Computed values

Experimentally, unstrained ScRu (Pm-3m) has a volume of 16.43 Å³/atom (diffraction). Calculations on CsCl-type ScRu (-0.5% biaxial strain in the (001) plane) with r²SCAN yield a volume of 16.2 A^3/atom.
With r²SCAN, we obtain for BaCu2O2 (C2/m) a crystallographic density D_x of 5.50 g/cm^3, an energy above the lowest-energy combination of other phases of 40 meV atom⁻¹ and an E_coh per atom of 4.56 eV atom⁻¹.